Simulation summary

Crystal & Symmetry & Case & Method & Remark & Result & observed \\
\hline
ordered Cd$_{0.5}$Zn$_{0.5}$Se & I-42d & Ni on the Zn site & r2SCAN+rVV10 with HSE06 band edges & - & full width at half maximum of the emission band at room temperature for electron capture at charge +1 0.26 eV & - \\
Ag$_{2}$Au$_{8}$Sb & P4/mmm & - & r2SCAN & - & Im ε$_{inter}$ at ħω = 0.5 eV 146; Im ε$_{inter}$ at ħω = 0.75 eV 66; Im ε$_{inter}$ at ħω = 1 eV 35; Im ε$_{inter}$ at ħω = 1.25 eV 18; Im ε$_{inter}$ at ħω = 1.5 eV 11; Im ε$_{inter}$ at ħω = 2 eV 9.7 & - \\
M-fergusonite thulium niobate & - & - & r2SCAN & - & m*$_{DOS}$ (electrons) 3.7 m0; effective density of states at the conduction band edge at room temperature 1.8e+20 per cm³; CB1–CB2 separation 0.00 eV; effective mass of holes 2.4 m0; valence band DOS mass 3.0 m0; effective density of states at the valence band edge at room temperature 1.3e+20 per cm³ & - \\
Rb$_{2}$PuHCl$_{6}$ & P-1 & - & r2SCAN+U & - & magnetisation μ$_{0M}$ 0.19 T & - \\
CrB-type scandium monosilicide & - & - & HSE06 & - & unit-cell edge length a 3.996 Å; lattice constant b 9.854 Å & a = 3.988, b = 9.882, c = 3.659 Å (powder, experimental cell quoted from ICSD 42946, on the paper's own axes) \\
MgMnGa$_{4}$Se$_{8}$ & C2 & T/K = 600 & r2SCAN+rVV10 & - & cutoff frequency for 50% of the phonon heat transport 35 cm^-1; cutoff frequency for 90% of the phonon heat transport 71 cm^-1 & - \\
hexagonal Li3P & P63/mmc & Se on P's site & HSE06 & - & donor level (+1/0) above E$_{v}$ 1.27 eV; donor level (+1/0) below E$_{c}$ 0.04 eV & - \\
K$_{2}$Fe$_{2}$(SO$_{4}$)$_{3}$ & P2$_{1}$2$_{1}$2$_{1}$ & - & r2SCAN+U & - & shortest S–O bond length 1.47 Å; shortest Fe–O bond length 2.03 Å; shortest K–O bond length 2.70 Å & - \\
Mg$_{2}$NiRuSb$_{2}$ & Ibam & - & r2SCAN & - & EFG V$_{zz}$ (Mg) -0.75 ×10²¹ V/m²; η of the EFG at Mg 0.01; magnitude of C$_{Q}$(Mg) 3.60 MHz; highest Mg NQR frequency 1.08 MHz; EFG V$_{zz}$ (Ni) -1.38 ×10²¹ V/m²; η of the EFG at Ni 0.88 & - \\
gallium tantalate (GaTaO$_{4}$) & Cmmm & uniaxial [100] strain of +3% & r2SCAN & - & energy relative to the unstrained structure 16.17 meV atom⁻¹; σ (uniaxial, tension positive) 15.71 GPa & - \\
clinometaborite (metaboric acid) & - & electrons & HSE06 + spin-orbit coupling & - & (PF/τ)_max (300 K, abs(S) ≥ 100 μV/K) 3.2 ×10¹⁰ W/(m K² s); (PF/τ)_max (600 K, abs(S) ≥ 100 μV/K) 13 ×10¹⁰ W/(m K² s) & - \\
CaMg5Sn6 & Immm & - & r2SCAN & - & DOS(E$_{F}$) (with SOC) 0.39 per eV per atom & - \\
Sr$_{3}$Au$_{4}$Si$_{2}$ & C2/m & - & r2SCAN & metallic, and in good metals electrons carry most of the heat & K/G 2.23; v$_{l}$ 3.51 km/s; transverse sound velocity 1.86 km/s; Debye sound velocity v$_{D}$ 2.08 km/s; T$_{Debye}$ 212 K; minimum phonon thermal conductivity 0.47 W/m-K & - \\
Mn$_{2}$Co & Pnma & - & r2SCAN & - & bulk modulus K 111 GPa & - \\
Sr2Ti7O16 & R-3 & electrons & HSE06 + spin-orbit coupling & The electrons are so heavy that they may hop rather than move in bands, which the calculation assumes & highest power factor normalised by the relaxation time at room temperature 20 ×10¹⁰ W/(m K² s) & - \\
Cr$_{3}$Te$_{4}$ & C2/m & - & r2SCAN+rVV10 & metallic, and in good metals electrons carry most of the heat & κ$_{e}$ at room temperature (Wiedemann–Franz, PBEsol) 13 W/m-K; K/G 1.85; v$_{l}$ 3.89 km/s; transverse sound velocity 2.18 km/s; Debye sound velocity v$_{D}$ 2.43 km/s; T$_{Debye}$ 249 K; minimum phonon thermal conductivity 0.54 W/m-K & - \\
Nb3O7F & Pnma & - & r2SCAN & - & Nb 4d orbital occupancy per atom 2.5; band center ε_4d − E$_{VBM}$ of occupied Nb states -3.52 eV; O 2p orbital occupancy per atom 4.8; band center ε_2p − E$_{VBM}$ of occupied O states -2.21 eV; F 2p orbital occupancy per atom 5.6; band center ε_2p − E$_{VBM}$ of occupied F states -3.25 eV & - \\
indium monosulfide (InS) & Pnnm & - & r2SCAN & - & elastic modulus c$_{44}$ 18.3 GPa; elastic modulus c$_{55}$ 19.4 GPa; elastic modulus c$_{66}$ 30.1 GPa & - \\
Rb$_{2}$ZnGe & Cmcm & - & r2SCAN & - & energy above the convex hull 0.0 meV atom⁻¹; E$_{coh}$ 1.89 eV atom⁻¹; ρ$_{calc}$ 3.70 g/cm3 & - \\
K2ZnSi2O6 & C2221 & - & r2SCAN shifted to the HSE06 gap & - & photon energy hν at the 1 per micron onset of direct absorption 5.98 eV; computed absorption onset relative to the band gap 0.08 eV; photon energy hν at the 10 per micron onset of direct absorption 7.39 eV; α$_{direct}$ at λ = 589 nm 0.00 per μm; theoretical maximum power conversion efficiency of a 0.5 μm thick solar cell from direct absorption 0.0 % & - \\
YPd$_{6}$Si$_{4}$ & P-6m2 & - & r2SCAN & - & bulk modulus K 172 GPa & - \\
Ta$_{2}$WTi & P4/mmm & - & WC & - & DOS near E$_{F}$ (about ±0.4 eV) 1.355 states/eV per atom & - \\
α′-Ag3In & Pm-3m & - & WC & - & E$_{f}$ -0.04 eV atom⁻¹ & - \\
Cs$_{2}$CuI$_{2}$Br$_{4}$ & I4/mmm & - & r2SCAN+rVV10 & - & net spin moment 0.11 Bohr magnetons per atom & - \\
8H-silicon carbide & P6$_{3}$mc & Al on the Si site, on the 2b lattice site, (x, y, z) = (1/3, 2/3, 0.75) & r2SCAN with HSE06 band edges & further charges may be stable & number of unpaired electrons in the 0 charge state 1; number of unpaired electrons in the -1 charge state 0.00 & - \\
ordered ZnS$_{0.8}$Te$_{0.2}$ & I-4m2 & - & PBEsol & - & softest optical mode frequency at q = 0 (negative if unstable) 49.07 cm^-1 & - \\
BaSn$_{3}$S$_{4}$ & Pm & (11-1) facet & r2SCAN & - & E$_{surf}$ 0.29 J m⁻² & - \\
niobium dioxide (NbO$_{2}$) & P2/c & - & r2SCAN + spin-orbit coupling & The undoped crystal's own electrons and holes change the coefficient by 10 μV/K or more up to 10²¹ per cm³ at 300 K, up to 10²¹ at 600 K and up to 10²¹ at 900 K, and the second set's often at heavier doping and lower temperature too. Those values, of which some even have their sign reversed, hang on the overlap, and on giving electrons and holes the same relaxation time. r2SCAN can close a real gap & intrinsic σ/τ at room temperature 49 ×10¹⁸ per Ω m s; intrinsic σ/τ at 600 K 54 ×10¹⁸ per Ω m s; intrinsic σ/τ at 900 K 60 ×10¹⁸ per Ω m s & - \\
amorphous TeO2 & - & Mo on Te's site, mean over sites & HSE06 & this method failed its lab check; a learned potential made the glass & defect U_eff, charge state +1 0.17 eV; defect U_eff, charge state 0 0.56 eV & - \\
NiFeTeO$_{6}$ & P4$_{2}$nm & - & r2SCAN + spin-orbit coupling & - & magnetic anisotropy energy density 0.73 MJ/m³; anisotropy energy E$_{ani}$ 0.22 meV per magnetic atom & - \\
Cr3MoSe8 & Pm & - & r2SCAN+rVV10 & - & average Bader charge of Cr 1.12 e; average Bader charge of Mo 1.12 e; average Bader charge of Se -0.56 e & - \\
Y4N2S3 & Pnnm & F on S's site, site 4g at 0.3 0.8 0 & HSE06 & further charges may be stable & donor level (+1/0) above E$_{v}$ 2.07 eV; donor level (+1/0) below E$_{c}$ 0.05 eV & - \\